[r²SCAN+rVV10] AgSbSe3 (C2/m): B0 = 37 GPa
[MACE-MPA-0 (machine-learned potential)] RbPtO6I (P312): B0 = 45 GPa
[HSE06] eta-TiNi3 (P63/mmc): B0 = 213 GPa
[r²SCAN+rVV10] NbF4 (I4/mmm): B0 = 59 GPa
[r2SCAN] ErZnAsO (P4/nmm): B0 = 87 GPa
[PBEsol] In3As2Sb (Cmc2_1): B0 = 50 GPa
[SevenNet-0+D3(BJ) (machine-learned potential)] Ba5N4 (Cmce) (remark: doubtful: it relaxed to a cell whose proportions differ from the given one's by over 8%): B0 = 30 GPa
[r2SCAN] wurtzite indium(III) phosphide: B0 = 68 GPa; vs experiment: InP (F-43m): bulk modulus = 71 GPa (from measured elastic constants)
[r2SCAN] CrPd6Te2 (I4mm): B0 = 108 GPa
[r2SCAN] Sr2RhPt3 (R-3m): B0 = 130 GPa
[r2SCAN] MgHg2Hf3Ti3Ag3 (Cmm2): B0 = 104 GPa
[r²SCAN+rVV10] ordered Mg0.2Cd0.8Se (R3m): B0 = 53 GPa